Simulation summary

[r²SCAN] YAl2B28 in P1: average volume of yttrium atoms by Bader partitioning = 13.0 Å3, average volume of aluminum atoms by Bader partitioning = 5.3 Å3, average volume of boron atoms by Bader partitioning = 8.0 Å3
[r2SCAN+rVV10 with HSE06 band edges] Ca₃In₂As₄ in Pnnm, magnesium-on-indium substitution (Mg_{In}): (0/-) CTL above the VBM = 0.01 eV, (0/-) CTL below the CBM = 0.86 eV
[r²SCAN] Y₆PtP₂S₃ in C2/m: imaginary part of the interband dielectric function at 0.5 eV = 49, imaginary part of the interband dielectric function at 0.75 eV = 33, imaginary part of the interband dielectric function at 1 eV = 19, imaginary part of the interband dielectric function at 1.25 eV = 13, imaginary part of the interband dielectric function at 1.5 eV = 7.6, imaginary part of the interband dielectric function at 2 eV = 4.9
[r2SCAN+rVV10] C6H8MnO4 in C2/c: n-type DOS effective mass = 6.1 m0, conduction band effective density of states Nc at 300 K = 3.7e+20 per cm³, splitting between the lowest CB and the next like-spin CB = 0.08 eV, mh = 24 m0, hole density-of-states effective mass = 12 m0, Nv at 300 K = 1e+21 per cm³
[PBE0] hafnia (HfO₂) in Pca2₁, silicon-yttrium pair (Si_{Hf}–Y_{Hf}): metastable (-/2-) CTL above the VBM = 5.65 eV, metastable (2-/3-) CTL above the VBM = 5.60 eV
[r2SCAN+SOC] La₂Au₂AlInGa₄ in Pmm2, 1/1 superlattice (remark: doubtful: it includes the strain energy of another functional's geometry): formation energy from the elements = -0.73 eV per atom
[r²SCAN] Y3AsSe2 in Immm: average volume per atom = 24.2 Å3/atom
[r²SCAN] CaRuAl₄Si₂ in P4/mmm: Ru quadrupolar coupling magnitude = 67.7 MHz, Ru NQR frequency ν_NQR (highest line) = 20.3 MHz, electric field gradient Vzz at Al = 2.02 ×10²¹ V/m², asymmetry parameter of the electric field gradient at Al = 1, Al quadrupolar coupling magnitude = 7.17 MHz, Al NQR frequency ν_NQR (highest line) = 1.90 MHz
[r²SCAN] CuPt-ordered Ga2AsP in R3m: theoretical bandgap energy = 1.46 eV; vs experiment: Ga2AsP (alloy, F-43m): band gap = 2.0 eV (300 K)
[HSE06] ScAl7N8 in Cm, Mg on Sc's site (remark: further charges may be stable): emission bandwidth at 300 K for electron capture by a center of charge 0 = 0.58 eV
[r2SCAN+U] MnFe₃Cr₂(PO₄)₆ in P1: average volume of manganese atoms by Bader partitioning = 7.7 Å3, average volume of iron atoms by Bader partitioning = 7.5 Å3, average volume of chromium atoms by Bader partitioning = 8.8 Å3, average volume of phosphorus atoms by Bader partitioning = 2.8 Å3, average volume of oxygen atoms by Bader partitioning = 14.7 Å3
[GFN1-xTB (tight binding)] Pd₇In in I4/mmm, uniaxial strain ∥ [100]: +3%: total energy per atom referenced to zero strain = 2.125 meV per atom, σ (uniaxial, tension positive) = 1.398 GPa
[r2SCAN+rVV10 with HSE06 band edges] Mg₃TeSe₂ in Cc, fluorine-on-selenium substitution (F_{Se}), Wyckoff site 4a, x = 0.39, y = 0.25, z = 0.63: emission linewidth at 300 K for hole capture by the 0 charge state = 0.61 eV
[HSE06] Mg₂InTaN₄ in I4̄2m: theoretical Eg (direct) = 3.74 eV, theoretical SOC-corrected band gap = 3.16 eV, theoretical Eg^dir (with SOC) = 3.66 eV
[r2SCAN+rVV10 shifted to the HSE06 gap] C₂₂H₃₂N₂NiO₁₀ in P1: direct optical absorption onset E_onset at 1 μm⁻¹ = 4.57 eV, theoretical blueshift of the absorption onset from the bandgap = 0.03 eV, direct optical absorption onset E_onset at 10 μm⁻¹ = 5.51 eV, absorption coefficient at 589 nm from direct transitions = 0.00 per μm, theoretical maximum power conversion efficiency of a 0.5 μm thick solar cell from direct absorption = 0.0 %
[HSE06] Tl₂HfTe₃ in P2₁/m: theoretical bandgap energy = 0.49 eV
[r2SCAN with HSE06 band edges] Ca₃SeS₂ in P3̄m1, sulfur interstitial (Sᵢ) (remark: further charges may be stable): (2+/0) CTL above the VBM = 0.17 eV, (2+/0) CTL below the CBM = 2.94 eV, (0/2-) CTL above the VBM = 3.04 eV, (0/2-) CTL below the CBM = 0.07 eV
[r2SCAN with HSE06 band edges] orthorhombic magnesium metasilicate perovskite, manganese-on-magnesium substitution (Mn_{Mg}): emission bandwidth at 300 K for electron capture by a center of charge +1 = 0.89 eV
[r2SCAN+rVV10] ZrTi₂Se₆ in P3̄1m: formation energy from the elements = -1.38 eV per atom
[r²SCAN] AcMgZn2In in I-4m2: electric field gradient Vzz at Zn = 0.61 ×10²¹ V/m², asymmetry parameter of the electric field gradient at Zn = 0.60, Zn quadrupolar coupling magnitude = 1.81 MHz, Zn NQR frequency ν_NQR (highest line) = 0.511 MHz, electric field gradient Vzz at In = -3.80 ×10²¹ V/m², asymmetry parameter of the electric field gradient at In = 0.00
[r²SCAN] Mn₂CoInC in P4/mmm: average Bader charge of Mn = 0.74 e, average Bader charge of Co = 0.18 e, average Bader charge of In = -0.16 e, average Bader charge of C = -1.51 e
[HSE06] Cs2Pb2TeS2 in C2/m: theoretical Eg (direct) = 1.77 eV, theoretical SOC-corrected band gap = 1.16 eV, theoretical Eg^dir (with SOC) = 1.35 eV
[r2SCAN with HSE06 band edges] Cu₂HgIn₂S₅ in Cm, fluorine-on-sulfur substitution (F_{S}), 2a site (0.29, 0, 0.53), most favorable growth conditions for the defect: formation energy for EF in the middle of the band gap = 1.07 eV
[HSE06] MgCd₃S₂Te₂ in P3m1: theoretical bandgap energy = 1.00 eV